DFT results

When CoTiGe(0001) [No. 189] (Co3Ge2 termination above Ti3Ge and, on the other side, Ti3Ge termination above Co3Ge2) is calculated with DFT (r2SCAN), the mean surface energy is 2.36 J/m² and the mean tensile surface stress averaged over directions is 0.6 N/m.
When TiWZr2Si4 [No. 6] is calculated with DFT (r2SCAN), the density of states within about 0.2 eV of the Fermi level is 0.475 states/eV per atom.
When BaCuSeF [P4/nmm] is calculated with hybrid DFT (HSE06), the lattice constant a is 4.242 Å, the lattice constant c is 9.202 Å, the density is 5.995 g/cm³ and the mean distance to the nearest neighbour is 2.592 Å. When it is measured, a = 4.239, c = 9.122 Å.
We ran DFT (r2SCAN) on ScNbSnC [P-3m1] and found that its formation energy is -0.63 eV per atom.
When MgCd2HgSe4 [I-42m] (+2.4% biaxial strain in the (001) plane, other dimensions held) is calculated with hybrid DFT (HSE06) (remark: without LO-TO splitting), the highest zone-center phonon frequency is 252 cm⁻¹.
We ran r2SCAN+rVV10 on a film of KMgF3 (100) on MgAl2C2 (0001) and found that its work of separation is 0.873 J/m², its shortest distance across is 1.92 Å and its interface dipole is -1.33 eV.
When HfTeH2 [R3m] is calculated with hybrid DFT (HSE06), the formation energy is -0.62 eV per atom.
When NbLaGe [No. 129] is calculated with DFT (r2SCAN), the plasma frequency is 3.41 eV, the rms Fermi velocity is 4.72 ×10⁵ m/s, the resistivity times mean free path is 22.1 ×10⁻¹⁶ Ω m², the lowest plasma frequency is 1.72 eV, the highest plasma frequency is 3.99 eV and the resistivity times mean free path along best axis is 16.2 ×10⁻¹⁶ Ω m².
When CaLiBO3 [No. 61] is calculated with DFT (r2SCAN), the electrons per atom (filled shells, B 2p) is 1.1, the band centre from the valence band top (filled shells, B 2p) is -4.13 eV, the electrons per atom (filled shells, O 2p) is 5.1 and the band centre from the valence band top (filled shells, O 2p) is -2.38 eV.
When the point defect Ir_Co in Co2SrPAs [No. 107] (1 in every 10 substituted) is calculated with DFT (LDA), the density of states within about 0.4 eV of the Fermi level is 0.755 states/eV per atom, the spin polarisation near the Fermi level is 5.77 %, the net spin moment of the cell is 1.946 μB and the largest spin moment on one atom is 0.274 μB.
We ran DFT (r2SCAN) on Lu(CH3ON)2(HCO2)3 [No. 5] and found that its quadrupole coupling size (Lu) is 372 MHz and its highest NQR line (Lu) is 72.9 MHz.
When Cr3Co3Te2O16 [No. 8] is calculated with r2SCAN+U, the hydrostatic bulk modulus is 132 GPa.
We ran DFT (r2SCAN) on Ag2Zn3F8 [C2/m] and found that its hole mass (at 17° from [101]) is 2.2 m_e and its hole mass (along b) is 13 m_e.
When CaZn2Ga3 [Immm] is calculated with DFT (r2SCAN), the mean Bader charge (Ca) is 1.34 e, the mean Bader charge (Zn) is -0.29 e and the mean Bader charge (Ga) is -0.25 e.
We ran DD-PBE0 on AsSeBr [No. 186] and found that its calculated smallest direct gap is 1.503 eV.
We ran DFT (r2SCAN) on Ga4Au7Ca3 [No. 12] and found that its calculated band gap with spin-orbit coupling is 0.00 eV.